{"formula": "SrAu2InAl", "sg": "P4/nmm, #129", "xc": "r2SCAN", "absorption cross section per unit volume of a small sphere in water from 400 to 700 nm [μm²/μm³]": 28, "absorption cross section per unit volume of a small sphere in water from 700 to 1350 nm [μm²/μm³]": 4.1}
{"formula": "a-Ta0.5Y0.5O1.45N0.36 on 4H-SiC", "xc": "r2SCAN with hybrid band edges", "remark": "a learned potential made the glass", "hole tunneling barrier [eV]": 1.499}
{"formula": "Mg2InPN4", "sg": "Pmn21, #31", "case": "substitutional Al impurity at the Mg site (Al_Mg), at the chemical potentials of the host's decomposition phases", "xc": "r2SCAN with HSE06 band edges", "formation energy at the VBM for charge state +1 [eV]": -2.02, "formation energy at the VBM for charge state 0 [eV]": 1.15, "formation energy at the VBM for charge state -1 [eV]": 5.07}
{"formula": "Ti4Ru5Zn", "sg": "P4/mmm, #123", "case": "99Ru Mössbauer spectrum", "xc": "r2SCAN", "⟨δ⟩ relative to Ru metal [mm/s]": -0.08}
{"formula": "TaSe2/monolayer InSe junction", "xc": "r2SCAN+rVV10", "work per unit area to rigidly separate the interface [J/m2]": 0.245, "interface distance d [angstrom]": 3.414, "work function Φ of the contact [eV]": 5.618, "VL shift on addition of the two-dimensional layer [eV]": -0.153}
{"formula": "WIr5Ga4", "sg": "P4/mmm", "xc": "r2SCAN", "shear elastic modulus [GPa]": 100, "Young modulus [GPa]": 267, "Poisson's coefficient ν": 0.33, "theoretical density [g/cm³]": 16.8, "bulk modulus [GPa]": 262, "universal anisotropic index": 0.58}
{"formula": "hexagonal close-packed zinc metal", "xc": "rev-vdW-DF2", "polycrystalline shear modulus G [GPa]": 37.6, "polycrystalline Young's modulus E [GPa]": 94.3, "orientation-averaged Poisson's ratio": 0.255, "elastic modulus C11 [GPa]": 190, "elastic modulus C12 [GPa]": 53.2, "measured": "shear modulus = 37.9 GPa, Young's modulus = 105 GPa (298 K), Poisson's ratio = 0.249 (A3), C11 = 165 GPa (hexagonal, single crystal, 298 K), C12 = 36.4 GPa (single crystal, 300 K)"}
{"formula": "SrAg2NpBr8", "sg": "P-1", "xc": "r2SCAN+U", "E_above_hull [meV atom⁻¹]": 28, "theoretical density [g/cm³]": 4.79}
{"formula": "TaICl3", "sg": "Immm, #71", "xc": "r2SCAN+rVV10", "formation energy [eV atom⁻¹]": -1.36}
{"formula": "Ca2GaPN4", "sg": "I-4, #82", "xc": "r2SCAN", "net spin moment [μB/atom]": 0.00}
{"formula": "Na3Sc3VO8", "sg": "R-3m, #166", "xc": "r2SCAN+U shifted to the HSE06 gap", "zero-frequency electronic refractive index": 1.88, "ion-clamped dielectric constant": 3.55, "refractive index at a wavelength of 589 nm": 1.93, "optical anisotropy Δn in the long-wavelength limit": 0.156, "birefringence (λ = 589 nm)": 0.170, "Abbe number V_d": 28}
{"formula": "orthorhombic BaCu2S2", "xc": "r2SCAN", "electron DOS mass m_de [m_e]": 1.7, "N_c at 300 K [cm⁻³]": 5.4e+19, "energy of the next conduction band above the lowest one [eV]": 0.00, "valence-band hole effective mass [m_e]": 0.81, "hole DOS effective mass [m_e]": 0.99, "VB effective density of states at 300 K [cm⁻³]": 2.5e+19}